DFT results

| formula | space group | system | functional | remark | result | observed |
|---|---|---|---|---|---|---|
| norsethite barium magnesium carbonate | #167 | hole-type charge carriers | r2SCAN with spin–orbit coupling | - | Seebeck coefficient S at T = 600 K and doping concentration 1e+18 cm⁻³ 722 uV/K; Seebeck coefficient S at T = 600 K and doping concentration 1e+19 cm⁻³ 524 uV/K; Seebeck coefficient S at T = 600 K and doping concentration 1e+20 cm⁻³ 327 uV/K; Seebeck coefficient S at T = 600 K and doping concentration 1e+21 cm⁻³ 148 uV/K | - |
| NaTl3F6 | Fm-3m | - | r2SCAN | - | formation energy from the elements -2.21 eV atom⁻¹ | - |
| Rb2KAgF5 (rubidium potassium silver fluoride) | #12 | - | r2SCAN | - | conduction-band effective mass 0.80 m_e | - |
| Zn2AuInSn2Te8 | #81 | temperature: 300 | r2SCAN+rVV10 | - | r2SCAN-BTE phonon thermal conductivity at room temperature, maximised over all directions 1.02 W m⁻¹ K⁻¹; average LTC at room temperature excluding isotope scattering, from r2SCAN Boltzmann transport calculations 0.95 W m⁻¹ K⁻¹; relative weight of four-phonon processes in the scattering of heat-conducting phonons at room temperature (r2SCAN Boltzmann transport) 18.3 %; phonon mean free path at 50% cumulative lattice thermal conductivity at room temperature (BTE, r2SCAN) 29.1 nm; κ_lat along the a axis at room temperature from the phonon Boltzmann equation in r2SCAN 1.02 W m⁻¹ K⁻¹; κL along b at room temperature (r2SCAN, phonon BTE) 1.02 W m⁻¹ K⁻¹ | - |
| SmFeB4 (samarium iron boride) | #55 | - | r2SCAN | - | V/N 10.0 Å³/atom | volume = 9.92 Å³/atom (diffraction) |
| NaGdMnTiO6 | #7 | - | r2SCAN | - | V/N 10.6 Å³/atom | - |
| Ti4InC2S | #187 | - | r2SCAN | - | mean Ti Bader volume 9.4 Å³; mean In Bader volume 26.2 Å³; mean C Bader volume 13.7 Å³; mean S Bader volume 18.7 Å³ | - |
| CaLaN (calcium lanthanum nitride) | #216 | (100) face | r2SCAN+rVV10 | - | surface energy per unit area 0.59 J/m2 | - |
| TiCoP | P21/m | - | r2SCAN | - | elastic stiffness constant C11 409 GPa; elastic stiffness constant C12 143 GPa; elastic stiffness constant C13 129 GPa; elastic stiffness constant C22 376 GPa; elastic stiffness constant C23 153 GPa; elastic stiffness constant C33 385 GPa | - |
| Ba2MoO5 (barium molybdenum oxide) | #1 | - | r2SCAN | signs depend on the cell's orientation | r62 -0.90 pm/V; r53 -0.75 pm/V; r21 0.21 pm/V; r11 0.14 pm/V; r41 -0.10 pm/V; r52 0.07 pm/V | - |
| intermetallic Sr2Pt2Sn | #15 | - | r2SCAN | - | g(EF) 0.52 per eV per atom | - |
| Pt3Sb (platinum antimonide) | #139 | - | HSE06 with spin–orbit coupling | - | Seebeck coefficient along a at zero doping and T = 300 K -10 uV/K; Seebeck coefficient along a at zero doping and T = 600 K -13 uV/K; Seebeck coefficient along a at zero doping and T = 900 K -10 uV/K; intrinsic Seebeck coefficient along the c axis at room temperature 28 uV/K; intrinsic Seebeck coefficient along the c axis at 600 K 41 uV/K; intrinsic Seebeck coefficient along the c axis at 900 K 48 uV/K | - |
| Li2MgBr4 | Cmmm | (010) surface, ending in half a plane of MgBr2 over Br | r2SCAN | - | change in distance of the outermost Br atoms from the slab midplane on relaxation 0.04 Å; change in distance of the outermost Mg atoms from the slab midplane on relaxation -0.28 Å | - |
| ZrMo2B4 | Immm | - | r2SCAN | - | absorption cross section per particle volume (C_abs/V) for a small sphere immersed in water, 400 to 700 nm 15 μm²/μm³; absorption cross section per particle volume (C_abs/V) for a small sphere immersed in water, 700 to 1350 nm 4.7 μm²/μm³ | - |
| intermetallic V2CuAl | #123 | - | r2SCAN | - | free-carrier plasma frequency 3.48 eV; rms Fermi velocity ⟨v_F²⟩^(1/2) 3.72 ×10⁵ m/s; resistivity–mean free path product (ρλ) 16.0 ×10⁻¹⁶ Ω m²; ħω_p,min 2.98 eV; ωp,max 3.70 eV; ρλ product along the best axis 15.1 ×10⁻¹⁶ Ω m² | - |
| intermetallic PdCuZn | #11 | - | r2SCAN | - | R(450 nm) 55 %; R(550 nm) 61 %; R(633 nm) 62 %; R(650 nm) 63 % | - |
| La6Ir3Sn | P21/m | - | r2SCAN | - | V/N 30.6 Å³/atom | - |
| SrCu6Ge2 (strontium copper germanide) | #123 | - | r2SCAN | - | theoretical energy band gap 0.00 eV | - |
| CuIn2AsTe2 | I-4m2 | - | r2SCANh | - | theoretical smallest direct gap 0.63 eV; density 5.84 g cm⁻³; decomposition energy ΔEd (compound minus competing phases) 3 meV/atom | - |
| intermetallic Pd2PtAl2 | #36 | - | r2SCAN | - | unscreened plasma energy of the conduction electrons 4.71 eV; lowest principal unscreened plasma frequency 4.29 eV; lowest plasmon energy ħω_pl 18.40 eV; localised surface plasmon Q factor (−ε1/ε2) for 633 nm light 0.30; solar absorptance of an opaque sample 39 %; visible light transmittance of a 10 nm film 29 % | - |
| chalcopyrite copper gallium telluride | - | +3% axial strain along [100] at fixed cross-section | GLLB-SC | - | hole effective mass (harmonic mean over directions) 0.141 m_e | CuGaTe2 (I-42d): hole mass = 0.65 m_e (powder, doped, 300 K, density-of-states mass from measured Seebeck and Hall data) |
| Fm-3m Co(100) on Pnma Cr3C2(001) | - | - | r2SCAN+rVV10 | - | closest atomic contact across the interface 2.22 Å | - |
| Li4Sm3HoSe8 (lithium samarium holmium selenide) | #166 | - | r2SCAN shifted to the HSE06 gap | - | refractive index at 589 nm (E ⊥ c) 2.74; nc(589 nm) 2.59 | - |
| Lu on Si(001) | - | - | r2SCAN with HSE06 band edges | - | n-type Schottky barrier 0.13 eV; p-type Schottky barrier 0.98 eV | - |
| LiMn(PO4)2 | #2 | - | r2SCAN+U | - | theoretical energy band gap 1.14 eV | - |
| CaYAgSe3 | P21/m | at 300 K | r2SCAN+rVV10 | - | third- to second-order force ratio F3/F2 in percent at classical thermal displacements 21; percentage contribution of four-phonon processes to the scattering of heat-carrying phonons 12; Wigner coherence term as a percentage of total κL 16 | - |
| BaCaSi (barium calcium silicide) | #62 | - | r2SCAN | - | elastic stiffness constant C44 27.3 GPa; elastic stiffness constant C55 18.7 GPa; elastic stiffness constant C66 23.8 GPa | - |
| intermetallic ZrNbAl6 | #225 | spin-orbit: if heavy | anisotropic Eliashberg theory in r2SCAN | - | anisotropic Eliashberg Tc (r2SCAN, with any spin-orbit correction) 3.6 K | - |
| PtSi3As2 | P1 | - | r2SCAN | - | maximum longitudinal piezoelectric stress coefficient 0.53 C/m²; maximum longitudinal piezoelectric strain constant 2.6 pC/N; highest shear-mode piezoelectric charge coefficient 4.1 pC/N; unsigned hydrostatic piezo coefficient dh 0.8 pC/N; maximum longitudinal piezoelectric voltage coefficient 13.7 mV m/N; highest electromechanical coupling constant K² (thickness mode) 0.6 % | - |
| InS(101)/Ba3Nb2O8(0001) junction | - | - | r2SCAN+rVV10 | - | ideal work of separation 0.785 J/m2; closest atomic contact across the interface 2.26 Å; interface dipole Δ 3.55 eV | - |
| LaCo2As2 (lanthanum cobalt arsenide) | #139 | - | r2SCAN | - | minimum Co–As interatomic distance 2.33 Å; minimum La–As interatomic distance 3.23 Å | - |
| BaIn2O4 (barium indium oxide) | #62 | conduction electrons | HSE06 with spin–orbit coupling | - | (S²σ/τ)_max at room temperature 2.2 ×10¹⁰ W/(m K² s); (S²σ/τ)_max at T = 600 K 6.2 ×10¹⁰ W/(m K² s); (S²σ/τ)_max at T = 900 K 12 ×10¹⁰ W/(m K² s) | - |